According to r2SCAN+rVV10, C9H7ClF3NO4S (P-1) has a calculated energy band gap of 3.11 eV.

At the DFT (r2SCAN) level, Cs2Na12S7 (P-3) shows a calculated energy band gap of 2.49 eV.

According to hybrid DFT (HSE06), Ca4Te3 (R-3m) has a calculated energy band gap of 0.00 eV.

At the G0W0 with spin-orbit coupling level, ilmenite CdSnO3 shows a calculated energy band gap of 3.13 eV. As measured, it has a band gap of 3.07 eV (ilmenite).

According to DD-PBE0, Al2BP3 (P3m1) (ε_biax = -0.5% in the (0001) plane) has a calculated energy band gap of 1.60 eV.

According to hybrid DFT (HSE06), Ba3(BO3)2 (R-3c) has a calculated energy band gap of 6.02 eV.

At the hybrid DFT (HSE06) level, ZnSiAs2 (Pna21) shows a calculated energy band gap of 1.71 eV. Measurements on ZnSiAs2 (I-42d) find a band gap of 1.7 eV.

At the QSGW level, AgCuBrI (P3m1) shows a calculated energy band gap of 3.00 eV.

At the hybrid DFT (HSE06) level, CsScTeSe (P21/m) shows a calculated energy band gap of 1.64 eV.

According to hybrid DFT (HSE06), C20H11ClN2O3 (P-1) has a calculated energy band gap of 1.66 eV.

According to hybrid DFT (HSE06), Cu2NiAsS4 (I-42m) has a calculated energy band gap of 0.00 eV.

According to DD-r2SCANH, B4 ZnO has a calculated energy band gap of 2.80 eV. When ZnO (P63mc) is measured, the band gap is 3.35 eV (wurtzite, 300 K, direct).

At the hybrid DFT (HSE06) level, cubic AgNbO3 shows a calculated energy band gap of 2.71 eV. Experimentally, AgNbO3 (Pbcm) has an optical gap of 2.8 eV (roughly, at an unstated temperature, by optical absorption, on a polycrystal).

According to DSH, Te4AsP3I4 (P3m1) has a calculated energy band gap of 1.20 eV.

According to hybrid DFT (HSE06), Sr2Ga2S5 (Pbca) has a calculated energy band gap of 3.72 eV.

According to hybrid DFT (HSE06), InCrCl2F (P4/mmm) has a calculated energy band gap of 1.37 eV.

At the hybrid DFT (HSE06) level, Tl3GeF7 (Cm) shows a calculated energy band gap of 4.23 eV.

At the evGW0@r2SCAN level, B5N3PAs (Imm2) (at 8 GPa) shows a calculated energy band gap of 1.27 eV.

At the DFT (LDA) level, As2S2Se (R-3m) (+1.5% biaxial strain parallel to (0001), zero out-of-plane strain) shows a calculated energy band gap of 0.55 eV. As measured, unstrained As2S2Se (amorphous) has an optical gap of 1.79 eV (298 K, photon energy where absorption coefficient is about 8 cm-1, optical transmission).

According to DFT (r2SCAN), BaSr2Cu6Al3 (C2/m) has a calculated energy band gap of 0.00 eV.

At the hybrid DFT (HSE06) level, ScMoO3 (P-1) shows a calculated energy band gap of 2.71 eV.

According to hybrid DFT (HSE06), Hf2RhAu3 (P4mm) (+1% uniaxial deformation along [110], cell otherwise fixed) has a calculated energy band gap of 0.00 eV.

According to GW (G0W0 from r2SCAN), KMg(NH)(NH2) (Pnma) has a calculated energy band gap of 4.37 eV.

According to an optimally tuned hybrid, Sc2Si3O9 (P-1) has a calculated energy band gap of 8.05 eV.